Computed values

| formula | symmetry | system | expt. | functional | remark | result |
|---|---|---|---|---|---|---|
| Li₂CdSiO₄ | Pmn2₁ | - | - | GGA-PBEsol | doubtful | hole effective mass (harmonic mean over directions) 1.948 m0 |
| NiSi₃P₄ | I4̄2m | - | thermal conductivity = 10 W/(m K) (polycrystal, 300 K, PPMS thermal transport option) | PET-OMat-S+D3(BJ) (machine-learned potential) | - | orientation-averaged phonon thermal conductivity at 300 K 36.65 W m⁻¹ K⁻¹; in-plane (⊥ c) lattice thermal conductivity at 300 K 37.69 W m⁻¹ K⁻¹; κL along the c axis at 300 K 34.55 W m⁻¹ K⁻¹; isotopically pure lattice thermal conductivity κ_pure at 300 K, averaged over x, y and z 37.75 W m⁻¹ K⁻¹ |
| TiFe₄B₈ | Immm | - | - | r²SCAN | - | volumetric mass density 5.65 g/cm3; formation energy ΔEcp relative to the most competing phases 111 meV per atom; cohesive energy per atom 5.92 eV/atom; density of states at the Fermi level 0.27 per eV per atom |
| Co2Si-type Ni₂Ge | - | - | - | r²SCAN | - | flat-surface solar absorptance 43 %; −ε1/ε2 at 633 nm 0.09; reflectance R at λ = 633 nm 52 %; T_vis (daylight, 10 nm thick film) 29 %; difference in %R between polarizations (λ = 633 nm) 6 points |
| KScTe₂ | R3̄m | - | - | GGA-PBEsol | doubtful | static dielectric constant 17 |
| ZrMoNb₂N₄ | P6̄m2 | - | - | GGA-PBEsol | - | lowest zone-centre optic mode frequency (negative when imaginary) 105.2 1/cm; ρph(300 K) in the ab plane 36.91 micro-ohm cm; phonon-limited resistivity along the c axis at 300 K 235.7 micro-ohm cm; λe-ph 0.705; electron mean free path λ (300 K) 3.001 nm |
| Li₂MnO₂ | Immm | j: 0.9, double counting: following, kelvin: 600 | - | PBEsol+DMFT at 600 K with J = 0.9 eV | - | magnetic-ion PDOS normalized to the total DOS at the poorer DMFT gap edge (0 when the gap is absent or determined by a wide band) 25 % |
| BiAsSe₂Te | R3m | - | - | r2SCAN+D3(BJ) | - | theoretical VBM–CBM gap 0.6 eV |